Calculated properties

MgGeO3 [P21/m], +1.2% biaxial strain in the (001) plane | HSE06+D3 | theoretical minimum vertical band gap 5.270 eV | total energy per atom referenced to zero strain 2.642 meV atom⁻¹ | ⟨σ$_{∥}$⟩ (tension positive) 3.068 GPa; vs measured: unstrained MgGeO3 (Pbca): optical gap = 5.68 eV (polycrystal, 295 K, diffuse reflectance)
H1 K1 Se3(001) slab [P-1, #2], 12.6 Å thick layer | HSE06 | theoretical minimum vertical band gap 1.983 eV
C$_{4}$H$_{5}$N$_{3}$O$_{2}$ [P1, #1], external pressure of 2 GPa | r2SCAN+D3(BJ) (remark: doubtful: it relaxed to a cell whose proportions differ from the given one's by over 8%) | theoretical minimum vertical band gap 2.328 eV
Ag2 Ba2 S2 Se1 [C2/m, #12] | PBEsol | theoretical minimum vertical band gap 1.142 eV
BaSrAl4Te4Se4 [C222] | HSE06 | theoretical minimum vertical band gap 3.384 eV
As2 La2 Pd1 [P6$_{3}$/mmc, #194], +3% (0001) biaxial strain | HSE06 (remark: doubtful: the gap is so narrow that the bands may be crossed or inverted) | theoretical minimum vertical band gap 0.835 eV
Bi1 Cu1 Li2 S4 [Pc, #7] | LC-ωPBE | theoretical minimum vertical band gap 5.553 eV
zinc hexafluorotitanate (ZnTiF$_{6}$) [Fm-3m, #225], external pressure of 12 GPa | evGW0@r2SCAN | theoretical minimum vertical band gap 10.14 eV
Al1 B1 N2 [Pm, #6], +1.2% (100) biaxial strain | HSE06 | theoretical minimum vertical band gap 4.536 eV
Hf3 O8 Pb1 [Immm, #71], -1% (001) biaxial strain | rev-vdW-DF2 | theoretical minimum vertical band gap 1.271 eV
orthorhombic silicon disulfide | r2SCAN0 | theoretical minimum vertical band gap 5.219 eV
cyanogen (C$_{2}$N$_{2}$) [Pbca, #61], external pressure of 2 GPa | HSE06+D3 | theoretical minimum vertical band gap 5.766 eV | harmonic mean of the directional hole effective masses 2.595 m0
Ba2 Ca1 Se3 [P-3m1, #164] | LMBJ | theoretical minimum vertical band gap 3.164 eV
Ag1 Ga1 O4 Sn1 [I-4, #82], fixed AgScSnO$_{4}$ cell | DD-RSH-CAM+SOC | theoretical minimum vertical band gap 4.251 eV
LiIrTe2 [P-3m1], +2.25% shear strain between [11-20] and [1-100] | HSE06 | theoretical minimum vertical band gap 1.014 eV | total energy per atom referenced to zero strain 1.932 meV atom⁻¹ | shear stress τ 1.268 GPa
MgZn2CdTe4 [Pm] | PBEsol | theoretical minimum vertical band gap 1.234 eV
Mg4Cd2TeSe5 [P1], -1% uniaxial strain along [001] | PBEsol | theoretical minimum vertical band gap 1.606 eV
In2 N7 Sc3 Y2 [R3m, #160], biaxially strained by -4.5% in the (0001) plane, cell otherwise fixed | DD-PBE0 | theoretical minimum vertical band gap 1.659 eV
F4 Rb1 Sb1 [C2, #5] | mBJ | theoretical minimum vertical band gap 5.661 eV
Br6 Cs1 Sb1 [R-3, #148], fixed CsSbCl$_{6}$ cell | MGGAC | theoretical minimum vertical band gap 1.832 eV
ordered Zn$_{0.25}$Cd$_{0.75}$Te [Amm2, #38] | DD-RSH-CAM | theoretical minimum vertical band gap 1.830 eV
F6 Sn1 Sr1 [R-3, #148] | SOGGA11 (remark: doubtful) | theoretical minimum vertical band gap 5.332 eV
Br3 Ca3 Sb1 [Pm-3m, #221] | SCAN | theoretical minimum vertical band gap 2.022 eV
vacancy-ordered double perovskite cesium tellurium chloride | HSE06@PBE | theoretical minimum vertical band gap 3.629 eV
ordered Ba$_{2}$Si$_{0.5}$Ge$_{0.5}$O$_{4}$ [Pmn2$_{1}$, #31], external pressure of 4 GPa | PBE0-1/3 | theoretical minimum vertical band gap 8.034 eV
CdTiTeO6 [P312], (11-20) surface, 10.3 Å film | HSEsol | theoretical minimum vertical band gap 3.725 eV
Hf1 S6 Sn1 Zr1 [Cm, #8] | evGW0@PBEsol | theoretical minimum vertical band gap 2.274 eV
GeBi2S2Te2 [R3m] | HSE12s | theoretical minimum vertical band gap 1.198 eV
PbTi2O5 [C2] | GW (G0W0@PBEsol) | theoretical minimum vertical band gap 4.469 eV
Ir1 Sb1 Se1 [Pmn2$_{1}$, #31] | HSE06 | theoretical minimum vertical band gap 1.565 eV
Ag4S3O3 [P1], +2% biaxial strain in the (100) plane, other dimensions held | PBEsol (remark: doubtful: the gap is so narrow that the bands may be crossed or inverted) | theoretical minimum vertical band gap 0.119 eV
InAl2P2Sb [I-4m2], at 4 GPa | r2SCANh | theoretical minimum vertical band gap 1.863 eV